First-principles data

Compound  Symmetry  System  Method  Remark  Highest zone-center phonon [cm⁻¹]  lab value
MgCd2S3  P3m1  biaxially strained by -3% in the (0001) plane  DFT (PBEsol)  without LO-TO splitting  386  -
SbBr3  P-1  -  rVV10  without LO-TO splitting  187  -
LiSnAs  P63mc  -  PET-MAD-S 1.6 (machine-learned potential)  without LO-TO splitting  275  -
C6H10EuN3O11P2  C2/c  -  r2SCAN+rVV10  without LO-TO splitting  3394  -
B2NP  Pmn2_1  -  PET-OMAD-S (machine-learned potential)  without LO-TO splitting  990  -
CsCoCl3  P6_3/mmc  -  r2SCAN+U+rVV10  without LO-TO splitting  276  -
NbTi2Si3C6  P3m1  -  PET-OMat-S (machine-learned potential)  without LO-TO splitting  772  -
Zn2Cd3SSe4  Imm2  biaxially strained by +0.75% in the (001) plane  Stillinger-Weber (force field)  without LO-TO splitting  364  -
IrCo2Pt  P4/nmm  -  MACE-MPA-0 (machine-learned potential)  without LO-TO splitting  209  -
LaBiRuAlO6  R3  under 3 GPa pressure  r2SCAN meta-GGA  without LO-TO splitting  736  -
MoAl3  P6_3/mmc  -  DFT (PBEsol)  without LO-TO splitting  381  -
Y4Ga3Sn  Pmm2  -  PET-OMat-S (machine-learned potential)  without LO-TO splitting  189  -
Zr6CrSb2  P-62m  -  DFT (PBEsol)  without LO-TO splitting  216  -
Ga2NP  P3m1  -  DFT (PBEsol)  without LO-TO splitting  618  -
Hf2CN4  P-3m1  -  optB88-vdW  without LO-TO splitting  2028  -
CGe3Si  Imm2  -  DFT (PBEsol)  without LO-TO splitting  556  -
MgGeO3  P21/m  -  HSE06+D3  without LO-TO splitting  887  MgGeO3 (R-3): highest zone-centre phonon 719 cm⁻¹ (powder, 293 K, Raman spectroscopy)
Ca2Pd(PO4)2  C2/m  -  r2SCAN meta-GGA  without LO-TO splitting  1144  -
LiCaAlF6  P-31c  -  r2SCAN meta-GGA  without LO-TO splitting  711  -
LiTlS  P3m1  -  DFT (PBEsol)  without LO-TO splitting  373  -
Ag2MnF6  P-3  -  r2SCAN+U  without LO-TO splitting  573  -
BaZn2Sn2  P4/nmm  -  r2SCAN meta-GGA  without LO-TO splitting  181  -
CdZnTe2  R3m  -  r2SCAN meta-GGA  without LO-TO splitting  172  -
NaAuF4  P4/mmm  -  SevenNet-0 (machine-learned potential)  without LO-TO splitting  468  -
Ga2CO  R-3m  -  DFT (PBEsol)  without LO-TO splitting  605  -
Rb3YCl6  R-3  -  DFT (PBEsol)  without LO-TO splitting  262  -
Y2Pt2Ag  Immm  -  DFT (PBEsol)  without LO-TO splitting  196  -
YAlWO6  P312  -  r2SCAN meta-GGA  without LO-TO splitting  828  -
chalcostibite CuSbS2  -  -  SevenNet-0+D3(BJ) (machine-learned potential)  without LO-TO splitting  330  CuSbS2 (chalcostibite, Pnma): highest zone-centre phonon 335 cm⁻¹ (film, Raman)
CsRbH4N2  Pm  -1.5% biaxial strain in the (001) plane  r2SCAN meta-GGA  without LO-TO splitting  3441  -
CuInTe2  R3m  -  r2SCAN meta-GGA  without LO-TO splitting  192  -
GeSiC  P3m1  -  GFN1-xTB (tight binding)  without LO-TO splitting  662  -